Calculated properties

formula  symmetry  case  theory  remark  result  experiment
VS3  Ama2  -  DFT (r2SCAN)  -  computed energy gap 0.33 eV  -
AsPO4  Cc  -  DFT (r2SCAN)  -  formation energy -1.85 eV atom⁻¹  -
BaAl4  I4/mmm  -  r²SCAN+rVV10  -  formation energy -0.28 eV atom⁻¹  formation enthalpy = -28 kcal/mol, or -0.243 eV/atom (298 K)
MgSeO4  Cmcm  -  r²SCAN+rVV10  -  mass per unit volume 3.90 g/cm3; signed distance to the hull of all other phases (positive above) -80 meV/atom; E_coh per atom 4.27 eV atom⁻¹  -
SrSb2Ta2O9  I4/mmm  under 4 GPa pressure  DFT (r2SCAN)  -  computed lowest direct bandgap 2.853 eV  -
ordered W0.5Mo0.5Te2  Cm  sheet, 1 monolayer  PBE+D3(BJ)  -  cleaving energy 0.58 J/m2  -
trisodium orthoborate (Na3BO3)  Cmc21  -  DFT (r2SCAN)  -  net magnetic moment μ 0.00 Bohr magnetons per atom  -
WNbC  R3m  -  SevenNet-l3i5 (machine-learned potential)  -  frequency of the lowest Γ-point optical mode (negative values denote imaginary frequencies) 127.5 cm^-1  -
LiBi3O4F2  Cm  spin-unpolarized  DFT (r2SCAN)  -  formation energy -1.79 eV atom⁻¹  -
Tl2LaClF4  P4/mmm  -  r²SCANh  -  net magnetic moment μ 0.00 Bohr magnetons per atom  -
trisodium niobate (Na3NbO4)  I-42m  -  DFT (r2SCAN)  -  computed energy gap 4.57 eV  -
LuZnSn  F-43m  at the lattice parameters of LuAuSn  PET-OMAD-S (machine-learned potential)  -  frequency of the lowest Γ-point optical mode (negative values denote imaginary frequencies) 114.7 cm^-1  -
cadmium pyrosulfate (CdS2O7)  P21/c  -  an optimally tuned hybrid (PBE-based)  -  tuned short-range Fock exchange fraction α 36.4 %; spatial spread of the Wannier orbital on which the hybrid functional is tuned 2.24 Å²  -
YPt2B  P6222  -  DFT (r2SCAN)  -  atomic volume 16.3 Å^3/atom  -
Ba4SnPbO8  P2/m  -  DFT (PBE)  -  atomic volume 17.9 Å^3/atom  -
RaSrHf2O6  Cmmm  -  DFT (r2SCAN)  -  formation energy -3.59 eV atom⁻¹  -
HfTi2B4  Immm  -  DFT (r2SCAN)  -  formation energy -0.97 eV atom⁻¹  -
bismuth tellurium chloride (BiTeCl)  P63mc  -  r²SCAN+rVV10  -  mass per unit volume 6.23 g/cm3; signed distance to the hull of all other phases (positive above) -27 meV/atom; E_coh per atom 2.84 eV atom⁻¹  -
CaCoC  P42/mmc  spin-unpolarized  DFT (r2SCAN)  -  mass per unit volume 3.94 g/cm3; E_coh per atom 4.60 eV atom⁻¹; electronic DOS g(EF) 0.94 per eV per atom  -
SrCa2H4Te  P4/mmm  gap: HSE06, wavelength: 589, thickness: 500  an independent-particle absorption spectrum (r²SCAN, shifted to HSE06's gap)  -  computed absorption onset relative to the band gap 1.60 eV; difference in optical absorption threshold between polarizations 0.51 eV; abs. coeff. (589 nm) 0.00 per μm; maximum theoretical power conversion efficiency (PCE) of a solar absorber layer 500 nm thick 3.3 %; RI at 589 nm 2.36; Δn at 589 nm 0.003  -
NaV2O4  I41/amd  -  DFT (r2SCAN)  -  maximum magnetic moment on an individual atom 1.19 Bohr magnetons; Js 0.45 T; absolute spin polarisation at the Fermi level 100 %; energy gain of the FM state over the most stable alternative spin configuration 5 meV per magnetic atom  -
VFe2Cd  Fm-3m  -  DFT (PBEsol)  doubtful  atomic volume 12.8 Å^3/atom  -
Cs6LiO2  Cmmm  -  DFT (r2SCAN)  -  mass per unit volume 2.86 g/cm3; signed distance to the hull of all other phases (positive above) 91 meV/atom; E_coh per atom 2.10 eV atom⁻¹; electronic DOS g(EF) 0.37 per eV per atom  -
rutile titanium(IV) oxide  P42/mnm  -  DFT (PBE)  -  one-third of the trace of the high-frequency dielectric tensor 7.927; long-wavelength refractive index n∞ averaged over polarisation directions 2.815  electronic permittivity = 7.37 (rutile, weighted mean over directions), refractive index = 2.6 (rutile, single crystal, at 1000 nm)
Ca2BeSi3N6  P1  -  DFT (r2SCAN)  -  mass per unit volume 3.31 g/cm3; signed distance to the hull of all other phases (positive above) 1 meV/atom; E_coh per atom 5.65 eV atom⁻¹  -
barium hexaselenodiphosphate(IV) (Ba2P2Se6)  P21/c  -  r²SCAN+rVV10  -  mass per unit volume 4.70 g/cm3; signed distance to the hull of all other phases (positive above) -72 meV/atom; E_coh per atom 3.99 eV atom⁻¹  -
AuCuSn2  P-3m1  -  PET-OMat-S (machine-learned potential)  without LO-TO splitting  highest-frequency Γ mode without LO–TO splitting 227 cm^-1  -
CsCl-type MgRh  Pm-3m  -  DFT (PBE)  -  atomic volume 15.3 Å^3/atom  volume = 14.88 Å³/atom (diffraction)
SrBaHf2O6  Fm-3m  -  PBE0  -  computed energy gap 5.99 eV  -
Ti3AlC  Pm-3m  -2.25% biaxial strain in the (001) plane  DFT (PBEsol)  -  ρ × λ parallel to the c axis 12.99 10⁻¹⁶ Ω m²; E_strained − E_unstrained 18.61 meV/atom; mean in-plane stress (negative in compression) -9.715 GPa  -
kesterite Cu2ZnSiTe4  -  -  HSEsol  -  net magnetic moment μ 0.00 Bohr magnetons per atom  -
rhodium(III) oxide hydroxide (RhO(OH))  Pmn21  -  DFT (PBEsol)  -  mass per unit volume 6.98 g/cm3  -